Calculated properties

| Crystal | Space group | System | Theory | Computed VBM–CBM gap [eV] | measured |
|---|---|---|---|---|---|
| AsCCr4Mg2 | P-3m1 | - | DFT-HSE06 | 0.00 | - |
| InO6SnTa | P4_2nm | - | DD-r²SCANH with spin-orbit coupling | 5.09 | - |
| Mo5W | P4/mmm | - | r²SCAN+SOC | 0.00 | - |
| GeIr | P2_13 | - | rSCAN | 0.00 | GeIr (Pnma): band gap = 0 eV (a metal, no gap) |
| Bi2CuK5 | R-3m | - | BEEF-vdW | 0.16 | - |
| β-MnO2 | P4_2/mnm | +1.5% isotropic strain within the (001) plane | PBEsol+DMFT | 1.41 | unstrained MnO2 (β, P42/mnm): band gap = 0.26 eV |
| Al3CoCu8Ti4 | P4/mmm | -1.6% isotropic strain within the (001) plane | PBEsol+DMFT | 0.00 | - |
| SrEuCa12 | R-3 | - | LDA (VWN) | 0.00 | - |
| Al3Ga2P3Sb2 | R3m | - | AM05 | 0.00 | - |
| Sc2SeTe2 | Cc | - | DD-RSH-CAM+SOC | 1.04 | - |
| MgZn4Te5 | P3m1 | - | DFT-HSE06 | 2.29 | - |
| Co2Fe5Ni5 | C2/m | - | DFT-PBEsol | 0.00 | - |